DFT results

r2SCAN run on LiF [Fm-3m], +2% uniaxial strain along [001] finished: V/N = 7.9 A^3/atom; vs experimental value: unstrained LiF (Fm-3m): volume 8.17 Å³/atom (diffraction)
r²SCAN+rVV10 run on SnF4 [I41/amd] finished: V/N = 11.6 A^3/atom; vs experimental value: SnF4 (I4/mmm): volume 13.01 Å³/atom (diffraction)